{"compound": "hexagonal PbHf₂C", "space_group": "P6₃/mmc", "method": "DFT-r2SCAN", "volume [Å3/atom]": 17.9}
{"compound": "orthorhombic ZnCaO₂", "space_group": "Pnma", "method": "rigid-ion Morse (force field)", "volume [Å3/atom]": 11.6}
{"compound": "tetragonal Au₃Cu₅Sc₂Ca₆", "space_group": "I4mm", "method": "DFT-r2SCAN", "volume [Å3/atom]": 21.4}
{"compound": "CsKMg2H2F4", "space_group": "Pmmm", "method": "r2SCAN+rVV10", "volume [Å3/atom]": 13.6}
{"compound": "monoclinic AuLa₆S₅", "space_group": "C2/m", "method": "r2SCAN+rVV10", "volume [Å3/atom]": 26.0}
{"compound": "monoclinic GaMgF₅", "space_group": "C2/c", "method": "DFT-r2SCAN", "volume [Å3/atom]": 11.7}
{"compound": "monoclinic FeCu₈Y₃Sr₆O₂₂", "space_group": "P2/m", "method": "r2SCAN+U", "volume [Å3/atom]": 12.2}
{"compound": "monoclinic UHg₂Cs₂Cl₆", "space_group": "C2/m", "method": "r2SCAN+rVV10", "volume [Å3/atom]": 34.1}
{"compound": "orthorhombic VB₄", "space_group": "Immm", "method": "DFT-PBEsol", "volume [Å3/atom]": 7.7}
{"compound": "AlSc2In", "space_group": "Cmcm", "method": "DFT-r2SCAN", "volume [Å3/atom]": 20.8}
{"compound": "tetragonal ZnAu₇Ca₂", "space_group": "P4̄m2", "method": "DFT-r2SCAN", "volume [Å3/atom]": 20.8}
{"compound": "Si3Sb4", "space_group": "Fd-3m", "method": "DFT-PBEsol", "volume [Å3/atom]": 25.6}
{"compound": "CuAlTe2", "space_group": "I-42d", "method": "r2SCAN-L", "volume [Å3/atom]": 27.5}
{"compound": "rhombohedral GaAg₃Ca₂", "space_group": "R3̄m", "method": "DFT-HSE06", "volume [Å3/atom]": 22.2}
{"compound": "monoclinic Te₂I", "space_group": "C2/m", "expt.": "Te2I (Pnma): volume = 35.98 Å³/atom (diffraction)", "method": "r2SCAN+D3(BJ)", "volume [Å3/atom]": 39.0}
{"compound": "MgHg(SO4)2", "space_group": "C2/m", "method": "DFT-r2SCAN", "volume [Å3/atom]": 13.0}
{"compound": "orthorhombic LiCo₂Zr₂", "space_group": "Immm", "system": "[010] axis strained uniaxially by -1%", "method": "DFT-r2SCAN", "volume [Å3/atom]": 15.5}
{"compound": "orthorhombic Al₄CoLa", "space_group": "Pmma", "expt.": "volume = 18.40 Å³/atom (diffraction)", "method": "DFT-r2SCAN", "volume [Å3/atom]": 18.1}
{"compound": "rhombohedral Sc₄AlN₅", "space_group": "R3̄m", "method": "DFT-PBEsol", "volume [Å3/atom]": 10.6}
{"compound": "CdHfO3", "space_group": "R3c", "method": "DFT-HSE06", "volume [Å3/atom]": 12.8}
{"compound": "tetragonal Bi₈Ni₃Sr₄", "space_group": "P4̄m2", "method": "r2SCAN+rVV10", "volume [Å3/atom]": 28.9}
{"compound": "monoclinic Hf₄S₅Te₃", "space_group": "Pm", "system": "[100] axis strained uniaxially by -0.8%", "method": "rVV10", "volume [Å3/atom]": 26.2}
{"compound": "tetragonal ZnRu₂Zr", "space_group": "P4/mmm", "method": "DFT-r2SCAN", "volume [Å3/atom]": 15.2}
{"compound": "triclinic IrSn₁₁Sr₄O₁₆", "space_group": "P1", "method": "DFT-r2SCAN", "volume [Å3/atom]": 18.4}